Computed values

chinleite-(Nd) (NaNd(SO$_{4}$)$_{2}$·H$_{2}$O) by DFT (r2SCAN) (remark: 4f levels left out) => energy above hull (E$_{hull}$) 0.0 meV per atom, density ρ 3.46 g/cm^3
CaCuAs (P63/mmc), interstitial As by r2SCAN with HSE06 band edges (remark: further charges may be stable) => (0/−) charge transition level above the VBM 0.01 eV, (0/−) charge transition level below the CBM 0.51 eV, (−/2−) charge transition level above the VBM 0.41 eV, (−/2−) charge transition level below the CBM 0.10 eV
Ti2ZnB2 (Cmmm) by DFT (r2SCAN) => real permittivity ε′ at 633 nm 5.4, ε″(633 nm) 18
cubic boron monoarsenide (F$\bar{4}$3m), uniaxial strain ∥ [110]: +1.6% by hybrid DFT (HSE06) => calculated electronic band gap 1.67 eV; vs experiment: unstrained BAs (cubic (zinc blende), F-43m): band gap = 1.82 eV (single crystal, 300 K, UV-visible absorption)
AgRhF$_{6}$ (Fm$\bar{3}$m) by r2SCAN with spin–orbit coupling => magnetocrystalline anisotropy K -8.95 MJ/m³, MAE -8.2 meV per magnetic atom, spin part of the magnetisation 0.16 T
lanthanum rhodium oxide (Cmcm) by DFT (r2SCAN) => K$_{0}$ 194 GPa
Bi$_{2}$YS$_{4}$Cl (C2/m), P = 1 GPa by M06-HF => calculated min. direct gap 7.285 eV
Sb4Se3S3 (Pmc21), (011) surface, ending in S over Se, from the bulk band edges by r2SCAN+rVV10 => surface electron affinity χ 4.73 eV
NiPd$_{4}$Zn$_{5}$ (P4/mmm) by DFT (r2SCAN) => real permittivity ε′ at 633 nm -5.4, ε″(633 nm) 11
Ba4Ag2Ga (R-3m) by DFT (r2SCAN) => V$_{zz}$(Ag) -0.51 ×10²¹ V/m², (V$_{xx}$ − V$_{yy}$)/V$_{zz}$ at the Ag site 0.00, V$_{zz}$(Ga) 1.57 ×10²¹ V/m², (V$_{xx}$ − V$_{yy}$)/V$_{zz}$ at the Ga site 0.00, Ga quadrupolar coupling magnitude 6.50 MHz, highest NQR transition frequency for Ga 3.25 MHz
ZrV$_{2}$Ga$_{2}$ (I4/mmm) by DFT (r2SCAN) => plasma frequency 3.71 eV, rms Fermi velocity ⟨v_F²⟩^(1/2) 4.27 ×10⁵ m/s, bulk resistivity × electron mean free path 16.0 ×10⁻¹⁶ Ω m², lowest free-carrier plasma energy 3.15 eV, ω$_{p}$,max 3.96 eV, product of resistivity and electron mean free path along the most favourable axis 13.8 ×10⁻¹⁶ Ω m²
Y$_{2}$Ni$_{5}$C$_{3}$ (P4/mbm) by DFT (r2SCAN) => ε$_{2}$ at 0.5 eV excluding the intraband (Drude) term 57, ε$_{2}$ at 0.75 eV excluding the intraband (Drude) term 39, ε$_{2}$ at 1 eV excluding the intraband (Drude) term 26, ε$_{2}$ at 1.25 eV excluding the intraband (Drude) term 27, ε$_{2}$ at 1.5 eV excluding the intraband (Drude) term 25, ε$_{2}$ at 2 eV excluding the intraband (Drude) term 13
ZrPt (Pm$\bar{3}$m) by DFT (r2SCAN) => net spin moment 0.00 Bohr magnetons per atom
Sc$_{2}$Mg$_{3}$Al$_{3}$ (P$\bar{6}$m2) by DFT (r2SCAN) => Al quadrupolar coupling magnitude 6.97 MHz, highest NQR transition frequency for Al 1.98 MHz
ZnSe0.927O0.073 (F-43m), random alloy by DFT (r2SCAN) => average nearest-neighbor distance d(Zn–Se) 2.45 Å, average nearest-neighbor distance d(Zn–O) 2.06 Å
Ba3Zn3N4 (P-1) by DFT (r2SCAN) => calculated electronic band gap 0.76 eV
Sc$_{2}$WO$_{6}$ (P4$_{2}$/mnm), $\mathrm{Mn_{Sc}}$ center by r2SCAN with HSE06 band edges (remark: further charges may be stable) => unpaired-electron count n$_{unp}$ at a net charge of +3 1, unpaired-electron count n$_{unp}$ at a net charge of +2 2, unpaired-electron count n$_{unp}$ at a net charge of +1 3, unpaired-electron count n$_{unp}$ at a net charge of 0 4, unpaired-electron count n$_{unp}$ at a net charge of -1 5
La$_{3}$Bi$_{2}$S (P$\bar{3}$m1) by r2SCAN+rVV10 => minimum La–S interatomic distance 3.05 Å, minimum La–Bi interatomic distance 3.26 Å
Nd$_{2}$NiO$_{4}$ (P4$_{2}$/ncm) by r2SCAN+U shifted to the HSE06 gap => n(E ⊥ c) at 589 nm 2.14, refractive index along the c axis at 589 nm 2.21
Lu2Mn2O7 (Fd-3m) by r2SCAN+U => maximum local magnetic moment 2.69 Bohr magnetons, magnetization 0.59 T, energetic preference for ferromagnetism over the lowest-lying alternative ordering 5 meV per magnetic atom; vs experiment: saturation moment per atom = 0.4727 μB (powder, 5 K, magnetization versus field)
Y$_{3}$AsTe$_{2}$ (P$\bar{3}$m1), $\mathrm{V_{As}}^{0}$ center, supercell size: 54 atoms by DFT (r2SCAN) => average outward breathing displacement of the defect's nearest neighbours 0.013 Å, maximum displacement of a host atom from its unrelaxed position 0.028 Å
D03 Mg$_{3}$Y by vdW-DF-cx => average volume per atom 24.2 Å³/atom
C$_{9}$H$_{13}$NO$_{3}$ (P2$_{1}$) by r2SCAN+rVV10 => average Bader charge of C 0.23 e, average Bader charge of H 0.22 e, average Bader charge of O -1.24 e, average Bader charge of N -1.17 e
KCu$_{4}$Se$_{3}$ (P4/mmm) by DFT (r2SCAN) => unscreened plasma energy ħω_pl 2.3 eV, v$_{F}$,rms 0.32 ×10⁶ m/s, logarithmic moment ω$_{ln}$ of the Eliashberg function 6.9 meV, ħω̄_2 10 meV, λ⟨(ħω)²⟩ 35 meV², λ-weighted median phonon energy 6.1 meV
La$_{12}$AlSi$_{5}$ (Immm) by DFT (r2SCAN) => 3p-projected electron count per Si site in the occupied bands 2.8, centre of gravity of the occupied Si 3p states with respect to the Fermi energy -2.12 eV
BaAg(SO$_{4}$)$_{2}$ (P$\bar{1}$) by DFT (r2SCAN) => 4d-projected electron count per Ag site in the occupied bands 9.4, barycentre of the filled part of the Ag 4d band referenced to the valence band edge E$_{v}$ -2.36 eV, 5p-projected electron count per Ba site in the occupied bands 6.0, barycentre of the filled part of the Ba 5p band referenced to the valence band edge E$_{v}$ -10.66 eV, 3p-projected electron count per S site in the occupied bands 1.2, barycentre of the filled part of the S 3p band referenced to the valence band edge E$_{v}$ -6.37 eV
3R-AgNiO2 (R-3m) by r2SCAN+U => volume dependence of the magnetic moment, ∂ln m/∂ln V 1.11, incompressibility K 147 GPa
GaBiSe$_{2}$Te (P3m1), +0.8% (0001) biaxial strain by mBEEF => density of states N(E) averaged over approximately E$_{F}$ ± 0.2 eV 0.045 states/eV per atom
diamond cubic elemental silicon, $\mathrm{Si_{i}}$-$\mathrm{Pt_{Si}}$ associate by hybrid DFT (HSE06) (remark: Pt_Si–Si_i(0) has rearranged away from the named sites) => binding energy (isolated defects minus complex) for ($\mathrm{Pt_{Si}}$–$\mathrm{Si_{i}}$)$^{0}$ formed from $\mathrm{Pt_{Si}}^{0}$ + $\mathrm{Si_{i}}^{0}$ 3.81 eV
Ba$_{2}$CaB$_{6}$O$_{12}$ (R$\bar{3}$) by DFT (r2SCAN) => conduction-band Fröhlich electron–phonon coupling constant 3.05, binding energy of the electron polaron 160 meV, m*$_{pol}$ (electron) 1.1 m₀, Fröhlich polaron coupling constant for holes 7.97, effective LO phonon energy ħω_LO 50 meV
YAgAl (Pnma) by DFT (r2SCAN) => reflectivity at 450 nm 44 %, reflectivity at 550 nm 49 %, reflectivity at 633 nm 54 %, reflectivity at 650 nm 55 %
Ti$_{6}$PdZn (Pm$\bar{3}$) by DFT (r2SCAN) (remark: metallic, and in good metals electrons carry most of the heat) => Pugh ratio (K/G) 2.51, longitudinal wave speed c$_{L}$ 5.73 km s⁻¹, shear-wave speed c$_{s}$ 2.92 km s⁻¹, average sound velocity 3.28 km s⁻¹, Debye temperature (Θ$_{D}$) 386 K, κ$_{L}$,min 1.0 W m-1 K-1